Experimental results

composition & method & cell volume V [Å³] \\
\hline
TiFe2 (P63/mmc, 12 atoms per cell, powder, energy-dispersive XRD at zero pressure) & experiment & 155 \\
RbFeCuP2O8 (P21/c, Z = 4, 293 K, diffraction) & experiment & 658 \\
GeSb4Te4 (alloy, P-3m1, Z = 1, 293 K, X-ray diffraction) & experiment & 273 \\
C8H4O6U (P-1, Z = 1, 293 K, diffraction) & experiment & 228 \\
NdSb (rock salt, Fm-3m, 8 atoms per cell) & experiment & 254 \\
YbB4 (tetragonal, UB4 type, P4/mbm, Z = 4, X-ray diffraction) & experiment & 197 \\
W5Si3 (W5Si3 type, tI32, I4/mcm, Z = 4) & experiment & 458 \\
CuRhO2 (CsCl2I type, R-3m, hexagonal axes, 12 atoms per cell) & experiment & 141 \\